Calculated properties

Crystal, Symmetry, System, Method, Remark, Mean atomic volume [Å³ per atom], experimental value
Cd2Hg3STe4, Cm, -1.6% uniaxial strain along [010], r2SCAN, -, 33.1, -
tetragonal KBaSbO4, "I4mm, #107", -, r2SCAN, -, 15.6, -
trigonal MnCo3Ga2, "P-3m1, #164", +1.2% axial strain in the [1-100] direction, PBEsol, -, 11.3, -
(In0.25La0.75)2O3, "Ia-3, #206", substitutionally disordered alloy, r2SCAN, -, 17.0, -
cubic BaSrAgBi, "F-43m, #216", -, LAK, -, 37.2, -
ScV0.5As0.5O4, I41/amd, random alloy, r2SCAN, -, 11.6, -
tetragonal Sm5Bi6, "P4/nmm, #129", nonmagnetic calculation, r2SCAN+rVV10, -, 32.2, -
hexagonal CeUH2Br4, "P-6m2, #187", -, r2SCAN+rVV10, -, 24.3, -
CF4, I-43m, -, optB86b-vdW, -, 14.4, CF4 (C2/c): volume 13.32 Å³/atom (diffraction)
tetragonal V5Mo4Au, "P4/mmm, #123", -, r2SCAN, -, 14.6, -
rhombohedral SrAsH, "R3m, #160", -, BLYP, -, 23.9, -
monoclinic CoCu2, "P2_1/m, #11", -, PBEsol, not the ground state, 11.0, -
rhombohedral V3Cr3Sb2, "R32, #155", at 10 GPa, MS-PBEl, -, 13.4, -
rhombohedral Bi3AlSe6, "R3m, #160", -, rVV10, -, 27.9, -
Ni8AgAu, P2/m, -, BEEF-vdW, -, 12.7, -
orthorhombic LuNpPO, "Pmc2_1, #26", -, r2SCAN, -, 22.6, -
TiNi4, R-3m, -, PBEsol, -, 11.3, -
Cs2Ag2CrTe4, C2/m, -, r2SCAN, -, 32.9, -
trigonal CsNaSeF6, "P312, #149", -, r2SCAN, -, 20.2, -
rhombohedral YCuOS, "R-3m, #166", -, HSE06, -, 15.5, -
Sr3Ca5N4F4, Cm, -, SOGGA11, -, 18.5, -
cubic Na6VO5Br, "F-43m, #216", -, r2SCAN, -, 16.8, -
tetragonal VNiAu, "I4mm, #107", -, r2SCAN, -, 13.8, -
AgHg2InSe3S, Cm, -, LDA, -, 26.5, -